Simulation summary

| crystal | space group | theory | Cr spin moment [μ_B] | experiment |
|---|---|---|---|---|
| monoclinic chromium(II) sulfide | C2/c | optB86b-vdW | 2.85 | ordered moment 3.4 μB (for Cr, 77 K) |
| CrBr3 | R-3 | r²SCAN0 | 2.93 | ordered moment 2.74 μB (rhombohedral layered, for Cr, 6 K, neutron powder diffraction) |